Crystal; Space group; System; Method; Remark; Result; experiment
barium nitridoborate (Ba3B2N4); P212121, orthorhombic; -; r2SCAN; -; "isochoric heat capacity (50 K) 57.6 J/(mol K); isochoric heat capacity (100 K) 107.1 J/(mol K); isochoric heat capacity (200 K) 148.5 J/(mol K); isochoric heat capacity (298 K) 169.2 J/(mol K); isochoric heat capacity (600 K) 198.0 J/(mol K); isochoric heat capacity (1000 K) 212.4 J/(mol K)"; -
Ca2GaGe; P21/m, monoclinic; -; r2SCAN; -; "energy above hull 12 meV/atom; cohesive energy 3.41 eV/atom; states at Fermi level 0.37 per eV per atom; unenhanced Sommerfeld coefficient 3.48 mJ/(mol K²); density 3.64 g/cm³"; -
La2CoCu; Amm2, orthorhombic; -; r2SCAN; -; "energy above hull 97 meV/atom; cohesive energy 4.14 eV/atom; states at Fermi level 0.68 per eV per atom; unenhanced Sommerfeld coefficient 6.44 mJ/(mol K²); density 6.92 g/cm³"; -
MgYAu2; Fm-3m; -; PBEsol; -; "lowest optical phonon at the zone centre (negative if imaginary) 59.85 cm⁻¹; mean linear thermal expansion coefficient at 300 K 14.70 10⁻⁶/K; mean Grüneisen parameter at 300 K 2.064; heat capacity at constant pressure at 300 K 100.56 J/(mol K); entropy at 298.15 K 181.64 J/(mol K)"; -
Ta2AuAl3; P63/mmc, hexagonal; -; r2SCAN; -; "energy above hull 0.0 meV/atom; cohesive energy 5.45 eV/atom; states at Fermi level 0.21 per eV per atom; unenhanced Sommerfeld coefficient 2.94 mJ/(mol K²); density 11.24 g/cm³; formation energy with spin-orbit coupling -0.449 eV/atom"; -
RhNi2Pt2; C2/m; -; PBEsol+DMFT; -; electronic heat capacity coefficient γ 33.810 mJ/(mol K²); -
SrMgPd2; R-3m; -; r2SCAN; -; "energy above hull 67 meV/atom; cohesive energy 3.52 eV/atom; states at Fermi level 0.42 per eV per atom; unenhanced Sommerfeld coefficient 4.00 mJ/(mol K²); density 5.82 g/cm³"; -
BaPtCd2; Cmcm, orthorhombic; -; r2SCAN; -; "energy above hull 0.0 meV/atom; cohesive energy 3.06 eV/atom; states at Fermi level 0.49 per eV per atom; unenhanced Sommerfeld coefficient 4.60 mJ/(mol K²); density 8.85 g/cm³; formation energy with spin-orbit coupling -0.569 eV/atom"; -
RbPrSe2; R-3m; -; r2SCAN+rVV10; -; "vibrational entropy (50 K) 27.2 J/(mol K); vibrational entropy (100 K) 72.8 J/(mol K); vibrational entropy (200 K) 134.4 J/(mol K); vibrational entropy (298 K) 172.8 J/(mol K); vibrational entropy (600 K) 241.6 J/(mol K); vibrational entropy (1000 K) 292.4 J/(mol K)"; -
Ba4Ni; Fdd2; -; PBEsol+DMFT; -; electronic heat capacity coefficient γ 9.160 mJ/(mol K²); -
Ti2InN MAX phase; -; -2.4% [1-100] uniaxial strain; PBEsol+DMFT; -; electronic heat capacity coefficient γ 6.276 mJ/(mol K²); -
Sr3AgPtO6; R-3c, rhombohedral; -; r2SCAN; -; "isochoric heat capacity (50 K) 55 J/(mol K); isochoric heat capacity (100 K) 123 J/(mol K); isochoric heat capacity (200 K) 199 J/(mol K); isochoric heat capacity (298 K) 232 J/(mol K); isochoric heat capacity (600 K) 262 J/(mol K); isochoric heat capacity (1000 K) 270 J/(mol K)"; -
TlCuMnBr6; P312, trigonal; -; r2SCAN+U+rVV10; -; "energy above hull 70 meV/atom; states at Fermi level 0.29 per eV per atom; unenhanced Sommerfeld coefficient 6.12 mJ/(mol K²); density 5.46 g/cm³; formation energy with spin-orbit coupling -0.717 eV/atom"; -
TiW2AlC2; P63/mmc, hexagonal; -; PBEsol+DMFT; -; electronic heat capacity coefficient γ 6.588 mJ/(mol K²); -
ScPdAuZn; F-43m; -; r2SCAN; -; "energy above hull 43 meV/atom; cohesive energy 3.97 eV/atom; states at Fermi level 0.44 per eV per atom; unenhanced Sommerfeld coefficient 4.16 mJ/(mol K²); density 10.38 g/cm³; formation energy with spin-orbit coupling -0.723 eV/atom"; -
Ni2PdNpO8; Cmmm, orthorhombic; -; r2SCAN+U; -; "energy above hull 96 meV/atom; states at Fermi level 0.16 per eV per atom; unenhanced Sommerfeld coefficient 4.4 mJ/(mol K²); density 7.35 g/cm³; states at Fermi level with spin-orbit coupling 0.17 per eV per atom"; -
B1 yttrium arsenide (YAs); -; -; PBEsol; -; "mean linear thermal expansion coefficient at 300 K 9.829 10⁻⁶/K; mean Grüneisen parameter at 300 K 1.476; heat capacity at constant pressure at 300 K 48.04 J/(mol K); entropy at 298.15 K 66.96 J/(mol K)"; -
Ti2ON2; P1, triclinic; -; self-consistent phonons (a learned potential corrected by r2SCAN, on DFT's structure as the potential relaxed it when warm); -; "vibrational entropy at 300 K by SCPH in a potential corrected to r2SCAN 73.5 J/(mol K); vibrational free energy at 300 K by SCPH in a potential corrected to r2SCAN 58.5 meV per atom; volume at 300 K by SCPH in a potential corrected to r2SCAN 10.58 Å³ per atom; anharmonicity σ at 300 K by SCPH in a potential corrected to r2SCAN 0.232"; -
D022 hafnium trialuminide (HfAl3); I4/mmm, tetragonal; -; r2SCAN, harmonic; -; "ratio of the lowest phonon gap's upper edge to its lower (1 if there is no gap) by r2SCAN 1; zero-point energy by r2SCAN 42.3 meV per atom; vibrational entropy at 298 K by r2SCAN 104.4 J/(mol K)"; -
Ti0.43Nb0.36Ta0.21Ox glass; -; -; r2SCAN+rVV10; a learned potential made the glass; "vibrational entropy at 300 K 2.24 k_B per atom; zero-point energy 73.0 meV/atom"; -
Rb2CeNb2O7; Cmcm, orthorhombic; -; r2SCAN+U; -; "energy above hull 0.0 meV/atom; states at Fermi level 0.12 per eV per atom; unenhanced Sommerfeld coefficient 3.4 mJ/(mol K²); density 5.58 g/cm³"; -
pilsenite (Bi4Te3); -; -; r2SCAN+rVV10; -; "vibrational entropy (50 K) 84.0 J/(mol K); vibrational entropy (100 K) 179.9 J/(mol K); vibrational entropy (200 K) 293.3 J/(mol K); vibrational entropy (298 K) 361.2 J/(mol K); vibrational entropy (600 K) 482.3 J/(mol K); vibrational entropy (1000 K) 571.2 J/(mol K)"; standard entropy = 385.2 J/(mol K) (powder, 298 K, EMF of concentration cells)
CoPt3Si8; Pm-3m, cubic; -; PBEsol; -; "mean linear thermal expansion coefficient at 300 K 7.950 10⁻⁶/K; mean Grüneisen parameter at 300 K 1.723; heat capacity at constant pressure at 300 K 265.7 J/(mol K); entropy at 298.15 K 296.5 J/(mol K)"; -
Y8RhAu2; C2/m, monoclinic; -; r2SCAN; -; "energy above hull 55 meV/atom; cohesive energy 4.63 eV/atom; states at Fermi level 0.64 per eV per atom; unenhanced Sommerfeld coefficient 16.6 mJ/(mol K²); density 6.81 g/cm³; formation energy with spin-orbit coupling -0.539 eV/atom"; -